{"formula": "orthorhombic Pd5Sn", "sg": "Cmmm, no. 65", "xc": "LAK", "cell volume per atom [A^3/atom]": 16.9}
{"formula": "monoclinic CaY2Te4", "sg": "P2/m, no. 10", "xc": "r2SCAN", "cell volume per atom [A^3/atom]": 34.9}
{"formula": "rhombohedral Bi10Se3", "sg": "R-3m, no. 166", "xc": "r2SCAN+D4", "cell volume per atom [A^3/atom]": 33.2}
{"formula": "rhombohedral NbMoMn3P5", "sg": "R3m, no. 160", "xc": "r2SCAN+rVV10", "cell volume per atom [A^3/atom]": 14.3}
{"formula": "trigonal CsLaNiBr6", "sg": "P312, no. 149", "xc": "r2SCAN+U+rVV10", "cell volume per atom [A^3/atom]": 39.1}
{"formula": "orthorhombic Nb2Rh4ZnHg", "sg": "Cmmm, no. 65", "xc": "r2SCAN", "cell volume per atom [A^3/atom]": 15.3}
{"formula": "W2BC2", "sg": "Imm2", "xc": "PBEsol", "cell volume per atom [A^3/atom]": 9.2}
{"formula": "monoclinic Sc5AlN6", "sg": "P2/m, no. 10", "xc": "PBEsol", "cell volume per atom [A^3/atom]": 10.7}
{"formula": "orthorhombic ZnGeAsP", "sg": "I212121, no. 24", "xc": "r2SCAN+rVV10", "cell volume per atom [A^3/atom]": 20.9}
{"formula": "SrPt4Si4", "sg": "I4/m", "xc": "r2SCAN", "cell volume per atom [A^3/atom]": 18.1}
{"formula": "monoclinic Mo2Re2SSe7", "sg": "Cm, no. 8", "case": "+1.6% [001] uniaxial strain", "xc": "r2SCAN+D3(BJ)", "cell volume per atom [A^3/atom]": 20.2}
{"formula": "tetragonal TiNbN2", "sg": "P4/mmm, no. 123", "case": "(001) plane strained biaxially by -1.6%", "xc": "HSE06", "cell volume per atom [A^3/atom]": 9.7}
{"formula": "rock-salt lithium chloride", "xc": "AM05", "cell volume per atom [A^3/atom]": 16.8, "measured": "volume 17.00 Å³/atom (diffraction)"}
{"formula": "LiO", "sg": "C2/m", "case": "-2.4% uniaxial strain along [010]", "xc": "GAM", "cell volume per atom [A^3/atom]": 9.2, "measured": "unstrained LiO (P63/mmc): volume 8.37 Å³/atom (diffraction)"}
{"formula": "monoclinic MgZnGe4O10", "sg": "C2, no. 5", "xc": "MACE-MPA-0 (machine-learned potential)", "cell volume per atom [A^3/atom]": 11.7}
{"formula": "SrOsTeO6", "sg": "P312", "xc": "r2SCAN", "cell volume per atom [A^3/atom]": 14.4}
{"formula": "monoclinic Ga2Si2O7", "sg": "C2/m, no. 12", "xc": "r2SCAN", "cell volume per atom [A^3/atom]": 10.4}
{"formula": "rock-salt scandium monosulfide", "sg": "Fm-3m, no. 225", "case": "+2.4% [110] uniaxial strain", "xc": "HSE06", "cell volume per atom [A^3/atom]": 17.6, "measured": "unstrained ScS (Fm-3m): volume 17.23 Å³/atom (diffraction)"}
{"formula": "MnCo3Ni2", "sg": "Amm2", "xc": "r2SCAN", "remark": "doubtful", "cell volume per atom [A^3/atom]": 11.2}
{"formula": "cubic LiTiRhPb", "sg": "F-43m, no. 216", "xc": "rSCAN", "cell volume per atom [A^3/atom]": 16.0}
{"formula": "cubic ScTiRuIr", "sg": "F-43m, no. 216", "xc": "r2SCAN", "cell volume per atom [A^3/atom]": 15.4}
{"formula": "tetragonal MgCdZn2Se4", "sg": "I-42m, no. 121", "xc": "r2SCAN", "cell volume per atom [A^3/atom]": 25.0}
{"formula": "orthorhombic BaBiF5", "sg": "Pbcm, no. 57", "xc": "r2SCAN", "cell volume per atom [A^3/atom]": 17.9}
{"formula": "ZnAl2As2S", "sg": "Cmc21", "xc": "HSE06", "cell volume per atom [A^3/atom]": 21.9}
{"formula": "tetragonal Fe6IrPt", "sg": "P4/mmm, no. 123", "xc": "r2SCAN", "cell volume per atom [A^3/atom]": 12.9}
{"formula": "tetragonal LiLuS2", "sg": "I41/amd, no. 141", "xc": "PET-OMat-S (machine-learned potential)", "cell volume per atom [A^3/atom]": 19.5}
{"formula": "CuMg2InSe4", "sg": "Cm", "xc": "r2SCAN+rVV10", "cell volume per atom [A^3/atom]": 25.1}
{"formula": "tetragonal Ba2Nb7O10", "sg": "I4/mmm, no. 139", "xc": "r2SCAN", "cell volume per atom [A^3/atom]": 13.9}
{"formula": "cubic CaPtBi", "sg": "F-43m, no. 216", "xc": "r2SCAN+rVV10", "cell volume per atom [A^3/atom]": 25.3}
{"formula": "MoSi2-type Ti2Pd", "sg": "I4/mmm", "case": "+1.5% biaxial strain in the (110) plane", "xc": "r2SCAN", "cell volume per atom [A^3/atom]": 16.2, "measured": "unstrained Ti2Pd (I4/mmm): volume 16.00 Å³/atom (diffraction)"}
{"formula": "tetragonal Ir4PdIn5", "sg": "P4/mmm, no. 123", "xc": "r2SCAN", "cell volume per atom [A^3/atom]": 16.9}
{"formula": "monoclinic Cu2HfO5", "sg": "P21, no. 4", "xc": "r2SCAN+U", "cell volume per atom [A^3/atom]": 10.7}